Simulation summary

Task: estimate the r2SCAN meta-GGA result for Zn3V2O8 [Cmce].
Answer: thermal expansion coefficient along the a axis at 300 K 20.0 ppm/°C, thermal expansion coefficient along the b axis at 300 K 9.3 ppm/°C and c-axis CTE at 300 K 0.6 ppm/°C
Experimentally, Zn3V2O8 (Cmce) has a linear thermal expansion coefficient of 18.1 10⁻⁶/K (298 to 873 K, mean coefficient) and a linear thermal expansion coefficient of 13.2 10⁻⁶/K (along c, 299 to 873 K, mean coefficient).

Task: estimate the GGA-PBEsol result for PaNb₂₇V₂₆C₅₄ (protactinium niobium vanadium carbide) [P3̄m1].
Answer: formation energy per atom -0.51 eV atom⁻¹

Task: estimate the r2SCAN meta-GGA result for NiSbTe [Pmn21].
Answer: intraband plasma frequency 4.36 eV, r.m.s. Fermi speed 5.23 ×10⁵ m/s, electrical resistivity times electron MFP 14.5 ×10⁻¹⁶ Ω m², lowest plasma frequency ωp 4.17 eV, maximum Drude plasma frequency 4.64 eV and figure of merit ρλ along the optimal transport axis 12.8 ×10⁻¹⁶ Ω m²

Q: What does r2SCAN meta-GGA give for CsBr2F7 [P21/c]?
A: The E_hull is 0.0 meV per atom, the cohesive energy of the solid is 2.38 eV atom⁻¹ and the calculated density is 3.76 g/cm³.

Q: What does r2SCAN meta-GGA give for the (11-20) surface of V2Ru3In [P-3m1]?
A: The γ_surf is 2.03 J/m².

Q: What does r2SCAN meta-GGA give for La7Zr [Fm-3m]?
A: The average QTAIM atomic volume of La is 33.7 Å3 and the average QTAIM atomic volume of Zr is 41.6 Å3.

Task: estimate the r2SCAN meta-GGA result for AlSbO₄ [I4₁md].
Answer: electron effective mass m* 0.33 m0

Task: estimate the r2SCAN meta-GGA result for the (102) intermetallic CaAg₂Bi₂ surface [P4/nmm].
Answer: γ_surf 0.40 J/m²

Q: What does r2SCAN meta-GGA give for PuCu₂YO₂S₂ [P4mm]?
A: The atomic volume is 15.5 Å3/atom.

Q: What does r2SCAN meta-GGA give for intermetallic Pt₂Ga₂Al [P3̄m1]?
A: The elastic constant C11 is 232 GPa, the elastic constant C12 is 113 GPa, the elastic constant C13 is 119 GPa, the elastic constant C33 is 302 GPa, the elastic constant C44 is 53.8 GPa and the elastic constant C14 is -5.5 GPa.

Q: What does HSE06 hybrid DFT give for PaP₂O₆F₂ [P3̄m1]?
A: The largest unsigned sphere-projected magnetic moment among protactinium sites is 0.81 μ_B.

Task: estimate the r2SCAN meta-GGA result for Li₃SbO₄ [P2/c].
Answer: elastic constant C44 70.0 GPa, elastic constant C55 56.3 GPa, elastic constant C66 68.4 GPa, elastic constant C15 25.1 GPa, elastic constant C25 -25.4 GPa and elastic constant C35 -12.0 GPa